## CaYNO (space group P4/mmm)
HSE12s results
calculated band gap: 1.88 eV

## Rb$_5$Te$_2$I$_2$ (space group Cmce)
r²SCAN+rVV10 results
site moments (Te): 0.34 μB

## Sr2MgWO6 (space group I4/m), interstitial H, in the growth that favours it most
r²SCAN with HSE06 band edges results
remark: further charges may be stable
formation energy with Fermi level at valence band top (charge +1): -1.57 eV
formation energy with Fermi level at valence band top (charge 0): 2.03 eV
formation energy with Fermi level at valence band top (charge -1): 6.56 eV

## intermetallic BaIn$_3$Al (space group I4mm)
DFT (r2SCAN) results
energy of formation: -0.45 eV/atom

## MgZn$_7$SeTe$_7$ (space group Pmm2)
DFT (r2SCAN) results
hole mass (harmonic mean over directions): 0.253 m_e
shear modulus (Hill average): 23.78 GPa
Young's modulus (Hill average): 61.50 GPa
energy of mixing from Mg8SeTe7 and Zn8SeTe7 in the Pmm2 structure: -7.945 meV/atom
Poisson's ratio (Hill average): 0.293
longitudinal speed of sound in a polycrystal: 3.908 km/s

## sodium strontium lithium chloride NaSr$_2$LiCl$_6$ (space group R3)
PET-OMAD-S (machine-learned potential) results
lowest optical phonon at the zone centre (negative if imaginary): 74.45 cm⁻¹

## RbNiAsBr6 (space group P312)
r²SCAN+U+rVV10 results
magnetisation: 0.079 T

## intermetallic CsK$_3$Na$_2$Bi$_2$ (space group P3m1)
r²SCAN+rVV10 results
energy of formation: -0.52 eV/atom

## Nb3Rh2Ir3 (space group Immm)
DFT (r2SCAN) results
nearest neighbours (Nb–Rh): 2.69 Å
nearest neighbours (Nb–Ir): 2.75 Å

## diamond-cubic Ge (space group Fd-3m)
HSE06 with spin–orbit coupling results
undoped Seebeck coefficient with scattering by density of states (600 K): -217 μV/K
undoped Seebeck coefficient with scattering by density of states (900 K): -159 μV/K

## nickel aluminum hydride NiAlH$_6$ (space group R$\bar{3}$)
DFT (PBEsol) results
elastic constant C33: 126.2 GPa
elastic constant C44: 26.62 GPa
Poisson's ratio (Hill average): 0.155
longitudinal speed of sound in a polycrystal: 5.197 km/s
transverse speed of sound in a polycrystal: 3.320 km/s
elastic Debye temperature: 563.7 K

## TlCaSbI$_6$ (space group P312)
hybrid DFT (HSE06) results
calculated least direct gap: 2.83 eV
calculated band gap with spin-orbit coupling: 2.06 eV
calculated least direct gap with spin-orbit coupling: 2.36 eV

## CaMg4Sn2 (space group P42/mnm)
DFT (r2SCAN) results
remark: metallic, and in good metals electrons carry most of the heat
bulk over shear modulus: 1.87
longitudinal sound speed: 4.61 km/s
transverse sound speed: 2.58 km/s
mean sound speed: 2.87 km/s
Debye temperature: 291 K
minimum lattice thermal conductivity: 0.63 W/(m K)

## niobium selenide Nb$_2$Se (space group P4/nmm)
r²SCAN+rVV10 results
volume: 19.0 Å³/atom
measured: Nb2Se (C2/m): volume 18.51 Å³/atom (diffraction)

## BiMg$_2$O$_2$(PO$_4$) (space group Cmcm)
DFT (r2SCAN) results
electrons per atom (filled shells, O 2p): 5.2
band centre from the valence band top (filled shells, O 2p): -2.46 eV

## manganese iron nickel nitride MnFe$_2$NiN (space group P4/mmm)
DFT (r2SCAN) results
field gradient Vzz (Ni): 0.06 ×10²¹ V/m²
field gradient's asymmetry (Ni): 0.00
quadrupole coupling size (Ni): 0.222 MHz
highest NQR line (Ni): 0.111 MHz
field gradient Vzz (N): 0.15 ×10²¹ V/m²
field gradient's asymmetry (N): 0.00

## GeTaWS$_7$ (space group Pmc2$_1$)
r²SCAN+rVV10 results
net moment: 0.01 μB/atom

## Nb-Te-O glass (cation ratio Nb:Te = 71:29)
r²SCAN+rVV10 results
remark: a learned potential made the glass
harmonic heat capacity (500 K): 0.527 J/(g K)
harmonic heat capacity (600 K): 0.546 J/(g K)

## tungsten iron boride WFeB (space group P$\bar{6}$2m)
r²SCAN with spin–orbit coupling results
orbital moments (spins along c, W): -0.010 μB
orbital moments (spins along c, Fe): 0.092 μB
orbital moments (spins along [120], W): -0.010 μB
orbital moments (spins along [120], Fe): 0.080 μB

## Cd$_2$OTe (space group P3m1), P = 1 GPa
PET-MAD-S 1.6 (machine-learned potential) results
remark: without LO-TO splitting
top optical phonon: 437 cm-1

## InTe(111) on a FeP$_2$(001) substrate
r²SCAN+rVV10 results
shortest distance across: 2.49 Å
interface dipole: -0.80 eV

## zirconium titanium nickel antimonide ZrTi$_2$Ni$_4$Sb$_4$ (space group I$\bar{4}$2m)
DFT (r2SCAN) results
calculated least direct gap: 1.15 eV
calculated band gap with spin-orbit coupling: 0.81 eV

## scandium gallium sulfide ScGaS$_2$ (space group P6$_3$/mmc)
DFT (r2SCAN) results
bulk over shear modulus: 1.66
longitudinal sound speed: 5.11 km/s
transverse sound speed: 2.96 km/s
mean sound speed: 3.28 km/s
Debye temperature: 354 K
minimum lattice thermal conductivity: 0.81 W/(m K)

## manganese chromium iron silicide Mn$_3$Cr$_5$Fe$_3$Si$_5$ (space group R3m), (0001) plane strained biaxially by +3%
PET-OMat-S (machine-learned potential) results
volume: 11.9 Å³/atom

## lanthanum thorium oxide La$_2$Th$_2$O$_7$ (space group P$\bar{4}$m2)
r²SCAN shifted to the HSE06 gap results
refractive index at 589 nm (across c): 2.07
refractive index at 589 nm (along c): 2.05

## orthorhombic LaInO3 (space group Pnma), Rh substituting for In, 1 in 8
DD-PBE0+SOC results
calculated widest gap near the Fermi level: 4.156 eV
calculated gap between filled and empty levels: 4.156 eV

## Ag2TiTe3 (space group C2/m)
r²SCAN+rVV10 results
calculated least direct gap with spin-orbit coupling: 0.34 eV

## CuGaGeS4 (space group I-4)
DFT (r2SCAN) results
hole Frohlich coupling: 0.874
hole polaron binding: 34 meV
mean longitudinal polar phonon: 38 meV

## layered LiCrO$_2$
r²SCAN+U results
quadrupole coupling size (Cr): 1.13 MHz
highest NQR line (Cr): 0.601 MHz
field gradient Vzz (O): -1.31 ×10²¹ V/m²
field gradient's asymmetry (O): 0.14
quadrupole coupling size (O): 0.810 MHz
highest NQR line (O): 0.242 MHz

## IrSbS (space group Pbca), vacancy on the S sublattice (V$_{S}$), under the most favorable growth conditions for the defect
r²SCAN with HSE06 band edges results
formation energy with Fermi level in mid gap: 2.23 eV

## intermetallic MnCo$_4$Zn$_2$ (space group Cmmm)
DFT (r2SCAN) results
resistivity times mean free path along worst axis: 13.3 ×10⁻¹⁶ Ω m²
spin polarisation of current: 74 %

## La4CoO8 (space group C2/c)
r²SCAN+U results
remark: has imaginary modes; without LO-TO splitting
top optical phonon: 666 cm-1